First-principles data

formula & space group & case & method & result & experiment \\
\hline
orthorhombic AlBaScSrTe$_{5}$ & Cmc2$_{1}$, no. 36 & - & r2SCAN meta-GGA & net magnetic moment 0.00 μB/atom & - \\
MgZnSe2 & P3m1 & Br substituting for Se (next to 1 Mg and 3 Zn), under -0.8% of biaxial strain in the (0001) plane, 1 in 18 & r2SCAN meta-GGA & calculated widest gap near the Fermi level 2.249 eV; calculated gap between filled and empty levels 0.000 eV & - \\
orthorhombic TlZn$_{3}$ & Immm, no. 71 & - & PET-MAD-S 1.6 (machine-learned potential) & formation energy 0.23 eV/atom & - \\
monoclinic Cl$_{4}$NbO$_{2}$Ta & C2, no. 5 & gap: HSE06, wavelength: 378, thickness: 500 & an independent-particle absorption spectrum (r2SCAN+rVV10, shifted to HSE06's gap) & calculated height of the onset of absorption above the band gap 0.33 eV; refractive index at 378 nm 2.87; birefringence at 378 nm 1.463 & - \\
orthorhombic CuK$_{2}$P & Cmcm, no. 63 & - & r2SCAN meta-GGA & net magnetic moment 0.00 μB/atom & - \\
Sr3Ni7Si4 & P63/mmc & - & r2SCAN+rVV10 & formation energy -0.51 eV/atom & - \\
wurtzite CdTe & P63mc & +1% biaxial strain in the (0001) plane & SevenNet-0 (machine-learned potential) & volume 36.8 Å³/atom & unstrained CdTe (F-43m): volume = 34.01 Å³/atom (diffraction) \\
TlAsO3 & Pma2 & - & a calculation of effective masses (r2SCAN on HSE06's structure, without spin-orbit coupling) & hole mass in the lightest direction 2.28 mₑ; hole mass in the heaviest direction 8.01 mₑ; holes' distance to the next band at their edge 0.08 eV; electrons' least distance to the next band, among the states near their edge 1.50 eV; holes' least distance to the next band, among the states near their edge 0.00 eV & - \\
monoclinic F$_{2}$OPd$_{2}$ & C2/c, no. 15 & - & r2SCAN meta-GGA & net magnetic moment 0.00 μB/atom & - \\
CrB-type CaSi & Cmcm & -0.8% biaxial strain in the (001) plane & GGA-PBEsol & longest distance from Ca to its first shell of neighbours 3.879 Å; strain normal to the (001) plane 0.398 % & - \\
MgNi2B2 & I4/mmm & - & r2SCAN meta-GGA & volume 9.8 Å³/atom & - \\
monoclinic lithium hypophosphite (LiH$_{2}$PO$_{2}$) & C2/m, no. 12 & - & r2SCAN+rVV10 & density 1.64 g/cm³; energy above competing phases 55 meV/atom; cohesive energy 4.08 eV/atom & - \\
YH2Cl & Cmcm & - & G0W0@r2SCAN & calculated excess of the least direct gap over the band gap by G0W0, before the exciton 0.00 eV & - \\
beryllium-doped AlSb with a dopant concentration of 10^19.3 cm⁻³, grown at 900 °C and anion share 1 & - & - & r2SCAN & log10 of the holes per cm³ 19.30; log10 of the solubility per cm³ 20.36; supersaturation -0.547 eV & - \\
hexagonal Be$_{2}$Ta & P6$_{3}$/mmc, no. 194 & - & r2SCAN meta-GGA & shear modulus 127 GPa; Young's modulus 306 GPa & - \\
Tl2TiO3 & P-1 & - & r2SCAN+rVV10 & change of the mean refractive index with pressure 62.63 10⁻³ per GPa; largest acousto-optic figure of merit for longitudinal sound 190.82 10⁻¹⁵ s³/kg; largest Brillouin figure n⁷p²/ρv 2201 10⁻⁹ m² s/kg & - \\
rhombohedral GaInSe$_{2}$ & R3m, no. 160 & isolated sheet, 4 layers thick & rVV10 & cleavage energy 0.34 J/m2 & - \\
WC-type NbN & P-6m2 & - & r2SCAN meta-GGA & lowest optical phonon at the zone centre (negative if imaginary) 520.9 cm⁻¹ & - \\
rhombohedral F$_{7}$TlW & R3, no. 146 & - & r2SCAN+rVV10 & net magnetic moment 0.00 μB/atom & - \\
monoclinic Ba$_{2}$O$_{8}$Pt$_{3}$ & C2/m, no. 12 & compare: mixture & GGA-PBE & band gap in PBE 0.75 eV & - \\
KTlSn2S6 & P1 & - & HSE06 hybrid DFT & calculated least direct gap 2.48 eV & - \\
orthorhombic AlSc & Cmcm, no. 63 & - & r2SCAN meta-GGA & volume 20.1 Å³/atom & - \\
tetragonal AlB$_{2}$Os$_{5}$Ta$_{2}$ & P4/mbm, no. 127 & - & GGA-PBE & calculated band gap 0.00 eV & - \\
trigonal BaGaHSi & P3m1, no. 156 & - & HSE06 hybrid DFT & formation energy -0.48 eV/atom & - \\
tetragonal Li$_{2}$S$_{4}$SnSr & I$\bar{4}$2m, no. 121 & - & r2SCAN+rVV10 & density 3.28 g/cm³; energy above competing phases -15 meV/atom; cohesive energy 4.06 eV/atom & density = 3.296 g/cm³ (tetragonal, calculated from X-ray cell) \\
L12 Al$_{3}$Lu & - & - & DFT-LDA & calculated band gap 0.00 eV & band gap = 0 eV (a metal, no gap) \\
monoclinic magnesium pyrosulfate (MgS$_{2}$O$_{7}$) & P2$_{1}$/c, no. 14 & - & r2SCAN meta-GGA & calculated band gap 6.64 eV & - \\
AuZr6N4 & I4/mmm & (001) surface & r2SCAN meta-GGA & surface energy 1.32 J/m2 & - \\
tetragonal I$_{2}$Pd$_{2}$Te & I4$_{1}$/amd, no. 141 & - & r2SCAN+rVV10 & volume 40.9 Å³/atom & - \\
anti-CdI2-type tantalum hemicarbide & - & uniaxial strain ε = +1% along [0001] & GGA-PBE & volume 14.1 Å³/atom & unstrained Ta2C (P-3m1): volume = 13.77 Å³/atom (293 K, diffraction) \\
monoclinic F$_{5}$LiSi & C2/c, no. 15 & - & r2SCAN, of the electrons alone, at long wavelengths & birefringence 0.022; refractive index 1.383 & - \\
orthorhombic AsCo$_{2}$O$_{8}$V & Amm2, no. 38 & - & r2SCAN+U & density 4.44 g/cm³; energy above competing phases 50 meV/atom & - \\